Calculated properties

* Ti2MnFeIr2Ga2 (P-4m2): r²SCAN with spin–orbit coupling magnetocrystalline anisotropy constant -6.99 MJ/m³, MCA energy -2.5 meV per magnetic atom, total spin magnetisation (μ₀M_spin) 0.18 T
* Cs2TcBr6 (Fm-3m): r²SCAN with spin–orbit coupling magnetocrystalline anisotropy constant 0.0040 MJ/m³
* Ca4MnF10 (R-3m): r²SCAN with spin–orbit coupling magnetocrystalline anisotropy constant 0.022 MJ/m³, MCA energy 0.027 meV per magnetic atom
* V4Cr3Ga (P4/mmm): r²SCAN with spin–orbit coupling magnetocrystalline anisotropy constant 0.045 MJ/m³, MCA energy 0.0042 meV per magnetic atom
* Ti6MnSb2 (P-62m): r²SCAN with spin–orbit coupling magnetocrystalline anisotropy constant 0.067 MJ/m³, MCA energy 0.067 meV per magnetic atom
* YCo4B (P6/mmm): r²SCAN with spin–orbit coupling magnetocrystalline anisotropy constant 0.36 MJ/m³, MCA energy 0.042 meV per magnetic atom, anisotropy field 1.3 T, dimensionless magnetic hardness (κ) 0.94, upper bound on (BH)_max 103 kJ/m³, total spin magnetisation (μ₀M_spin) 0.72 T [measured: net moment = 0.47 μB/atom (with saturation not fully attained at 9 T, at a low temperature, by magnetisation measurements, on a polycrystal); YCo4B (phase not stated): magnetic anisotropy constant = -0.764 MJ/m³ (6 K, K1)]
* Nb6Cr5Mn (Immm): r²SCAN with spin–orbit coupling magnetocrystalline anisotropy constant 0.036 MJ/m³, MCA energy 0.0066 meV per magnetic atom, total spin magnetisation (μ₀M_spin) 0.24 T
* MgCo6Zn6 (Immm): r²SCAN with spin–orbit coupling magnetocrystalline anisotropy constant 1.25 MJ/m³, MCA energy 0.22 meV per magnetic atom, anisotropy field 5.3 T, dimensionless magnetic hardness (κ) 2.13, upper bound on (BH)_max 69 kJ/m³, total spin magnetisation (μ₀M_spin) 0.59 T
* LuCr2Si2 (I4/mmm): r²SCAN with spin–orbit coupling magnetocrystalline anisotropy constant 0.48 MJ/m³, MCA energy 0.12 meV per magnetic atom
* pyrophanite (MnTiO3) (R-3): r²SCAN with spin–orbit coupling magnetocrystalline anisotropy constant 0.083 MJ/m³, MCA energy 0.028 meV per magnetic atom
* RhPd7Pt4 (P-3m1): r²SCAN with spin–orbit coupling magnetocrystalline anisotropy constant 2.27 MJ/m³, MCA energy 2.5 meV per magnetic atom, dimensionless magnetic hardness (κ) 5.61, upper bound on (BH)_max 18 kJ/m³, total spin magnetisation (μ₀M_spin) 0.30 T
* Ba3Rh2O9 (R-3c): r²SCAN with spin–orbit coupling magnetocrystalline anisotropy constant 1.76 MJ/m³